[r²SCAN] chromium platinum antimonide (CrPt9Sb2) (P4/mmm): modulus of rigidity = 53.3 GPa, tensile modulus = 147 GPa, Poisson's ratio ν = 0.38, ρ_calc = 17.7 g cm⁻³, K = 209 GPa, universal elastic anisotropy (A_U) = 0.35
[r²SCAN] yttrium platinum sulfide (Y6PtS5) (C2/m), (131)-oriented surface, Y6PtS5 termination above Y6PtS5: vacuum work function = 2.73 eV
[r²SCAN] SrCaSn (Pnma) (remark: without LO-TO splitting): top zone-centre optical mode = 189 cm⁻¹
[r2SCAN+rVV10] Cs2PbI3Cl (Immm): hull distance = 40 meV/atom, cohesive energy (E_coh) = 2.96 eV per atom, ρ_calc = 4.38 g cm⁻³, E_form (SOC) = -1.441 eV per atom
[r2SCAN shifted to the HSE06 gap] NaBa2TcN4 (Pmmn): long-wavelength index of refraction = 2.34, ε_∞ = 5.50, refractive index at 589 nm = 2.51, birefringence Δn at long wavelengths = 0.073, birefringence (λ = 589 nm) = 0.127, E_onset (direct absorption, α = 1/μm) = 2.36 eV
[vdW-DF2] SrPbSO6 (P312), using the CaPbSO6 cell parameters: lowest zone-center optical phonon frequency (negative if imaginary) = -47.00 cm⁻¹
[r²SCAN] thallium iron telluride (TlFe3Te3) (P2_1/m): N_6s(E_F) of Tl in states/(eV·Tl atom) = 0.056, N_6p(E_F) of Tl in states/(eV·Tl atom) = 0.16, N_3d(E_F) of Fe in states/(eV·Fe atom) = 0.58, N_5s(E_F) of Te in states/(eV·Te atom) = 0.010, N_5p(E_F) of Te in states/(eV·Te atom) = 0.85
[r²SCAN] chromium aluminum germanide (Cr3Al2Ge4) (Pmmn), (100)-oriented surface: E_surf = 1.27 J m⁻²
[r2SCAN+rVV10] Cm2Cl3 (C2/m): m_e* = 10.00 m₀
[r²SCAN] orthorhombic ZnSiN2 (Pna21): rms vibrational amplitude of Zn in the a direction at 298 K = 0.068 Å, square root of the b-axis mean-square displacement of Zn at 298 K = 0.065 Å, root-mean-square displacement of zinc along the c axis at 298 K = 0.066 Å, rms vibrational amplitude of Si in the a direction at 298 K = 0.051 Å, square root of the b-axis mean-square displacement of Si at 298 K = 0.051 Å, root-mean-square displacement of silicon along the c axis at 298 K = 0.051 Å
[HSE06 + spin-orbit coupling] copper cadmium oxide (Cu2CdO4) (I4_1/amd), conduction-band electrons: maximum PF/τ at 300 K = 18 ×10¹⁰ W/(m K² s), maximum PF/τ at 600 K = 46 ×10¹⁰ W/(m K² s), maximum PF/τ at 900 K = 77 ×10¹⁰ W/(m K² s)
[r²SCAN] intermetallic Ca4Au3In (Pmmm): E_form = -0.74 eV per atom
[r²SCAN] titanium nickel phosphide (TiNiP) (P-62m): interband ε_2 at 3 eV = 17, interband ε_2 at 5 eV = 8.5
[r2SCAN+rVV10] strontium silver telluride (SrAg2Te2) (P-3m1): in-plane (ab) hole effective mass = 0.42 m₀, c-axis hole mass m_h,c = 0.77 m₀
[r2SCAN+rVV10] C10H12CuN4O4 (P21/c), (010) surface, ending in H over C, H, C, H, C and N: surface relaxation Δz of the outer H atoms (relative to the slab center, outward positive) = -0.06 Å
[r²SCAN] Nb4Mo2AlBi (Pmmm): K_0 = 180 GPa
[r2SCAN + spin-orbit coupling] Rb2P3 (Fmmm), electrons (remark: The undoped crystal's own electrons and holes change the coefficient by 10 μV/K or more up to 10¹⁸ per cm³ at 900 K, and the second set's often at heavier doping and lower temperature too. Those values hang on the gap, and on giving electrons and holes the same relaxation time. r2SCAN usually makes a gap too narrow. HSE06 gives these bands a gap of 1.35 eV): (S²σ/τ)_max at T = 300 K subject to abs(S) ≥ 100 μV/K = 4.1 ×10¹⁰ W/(m K² s), (S²σ/τ)_max at T = 600 K subject to abs(S) ≥ 100 μV/K = 13 ×10¹⁰ W/(m K² s)
[MACE-MPA-0+D3(BJ) (machine-learned potential)] MgSnO3 (P21/m), -1.5% biaxial strain in the (001) plane: lowest zone-center optical phonon frequency (negative if imaginary) = 89.44 cm⁻¹
[r²SCAN] cobalt nickel palladium nitride (CoNi2PdN) (P4/mmm): CIE L* = 76, CIELAB a* (+ red, − green) = 1, b* = 9, C* value in CIELAB color space = 10
[r²SCAN] strontium calcium oxide (SrCa4O5) (C2/m): average Bader charge of Sr = 1.51 e, average Bader charge of Ca = 1.53 e, average Bader charge of O = -1.52 e
[r²SCAN] zinc nickel chromium sulfide (ZnNiCr4S8) (F-43m): volume per atom = 17.5 Å³ per atom
[r²SCAN] hafnium nickel phosphide (Hf4NiP) (P4/mcc): ρλ product along the least favorable axis = 22.0 ×10⁻¹⁶ Ω m²
[HSE06+D3] CoS2 (Pa-3): E_form = -0.60 eV per atom [experimental value: formation enthalpy -153.1 kJ/mol (298 K)]
[r²SCAN] intermetallic NbTa2W3 (Cmm2): E_form = -0.02 eV per atom
[HSE06] C12H7CeN2O7 (Cc): calculated minimum direct band gap = 2.28 eV
[rev-vdW-DF2] RuPSe (P2_1/c), external pressure of 12 GPa: lowest zone-center optical phonon frequency (negative if imaginary) = 137.2 cm⁻¹
[r²SCAN] RbLaF4 (Pnma), (101) surface, ending in Rb over F and F: E_surf = 0.54 J m⁻²
[r2SCAN+rVV10] K3CuS2 (R-3c): E_form = -1.08 eV per atom
[r²SCAN] titanium nickelide (I4/mmm): EFG tensor eigenvalue V_zz for Ni = 1.68 ×10²¹ V/m², asymmetry parameter η of the Ni EFG tensor = 0.37, magnitude of the Ni quadrupole coupling constant = 6.58 MHz, position of the highest-frequency peak in the nickel NQR spectrum = 3.37 MHz
[r²SCAN] scandium iridium germanide (ScIr4Ge2) (P4_2/mnm): D(E_F) with spin-orbit interaction = 0.46 per eV per atom
[r²SCAN] trimolybdenum heptaantimonide (Im-3m), (100)-oriented surface: E_surf = 0.89 J m⁻²
[r2SCAN + spin-orbit coupling] C15H8BrCl2FO (Pc): VB spin splitting = 2 meV, spin splitting Δ_CB = 1 meV